DFT results

compound & symmetry & system & functional & remark & result & experimental value \\
\hline
Ge4Se9 & Pca21 & Sb on Se's site, site 4a at 0.15 0.34 0.48, in the growth that favours it most & r²SCAN+rVV10 with HSE06 band edges & - & defect formation energy at the valence band maximum (q = +1) 1.31 eV; defect formation energy at the valence band maximum (q = 0) 2.01 eV; defect formation energy at the valence band maximum (q = -1) 3.62 eV & - \\
Cs2TeI4Cl2 & C2/m & - & DFT-r2SCAN & - & bulk elastic modulus 9 GPa & - \\
SrCoAl2 & No. 63 & - & DFT-r2SCAN & - & plasma frequency 3.00 eV; Fermi-surface rms average of v_F 3.92 ×10⁵ m/s; product of resistivity and mean free path 23.4 ×10⁻¹⁶ Ω m²; minimum plasma energy ħω_p 1.17 eV; largest principal value of ω_p 4.00 eV; ρλ product along the best axis 13.3 ×10⁻¹⁶ Ω m² & - \\
Ga(NH3)F3(100) & No. 39 & terminated by a half-occupied layer of F over H & r²SCAN+rVV10 & - & E_surf 0.68 J m⁻² & - \\
PbTiO3 & No. 11 & - & DFT-r2SCAN & - & average volume per atom 15.3 Å3/atom & PbTiO3 (P4mm): volume = 12.66 Å³/atom (90 K, diffraction) \\
LaSeF(10-10) (P6_3/mmc) with a ZrAl3(001) (I4/mmm) overlayer & - & - & r²SCAN+rVV10 with HSE06 band edges & this method failed a lab check: a barrier's change between two metals on one substrate & n-type SBH 0.53 eV; p-type SBH 1.92 eV & - \\
K2NaRuF6 & No. 14 & - & DFT-HSE06 & - & max. abs. magnetic moment per Ru atom (within atomic spheres) 0.65 Bohr magnetons & - \\
Sr2LaAu3 & No. 65 & - & DFT-r2SCAN & - & small-sphere absorption in water over the 400–700 nm range 36 μm²/μm³; small-sphere absorption in water over the 700–1350 nm range 7.7 μm²/μm³ & - \\
La2AgSn2 & No. 127 & - & DFT-r2SCAN & - & DOS at the Fermi level (SOC included) 0.60 per eV per atom & - \\
calcio-olivine (Ca2SiO4) & - & electrons in the conduction band & r²SCAN + SOC & - & maximum power factor divided by relaxation time at 300 K 3.1 ×10¹⁰ W/(m K² s); maximum power factor divided by relaxation time at 600 K 8.7 ×10¹⁰ W/(m K² s); maximum power factor divided by relaxation time at 900 K 15 ×10¹⁰ W/(m K² s) & - \\
AuSb3Se3 & P21/m & - & r²SCAN+rVV10 & - & minimum Sb–Se interatomic distance 2.61 Å; minimum Au–Sb interatomic distance 2.77 Å & - \\
HgTl4P4Te & R3m & - & MACE-MPA-0 (machine-learned potential) & - & G_H 8.15 GPa; VRH Young's modulus 23.15 GPa; C11 63.54 GPa; C12 40.83 GPa; C13 39.08 GPa; C33 72.27 GPa & - \\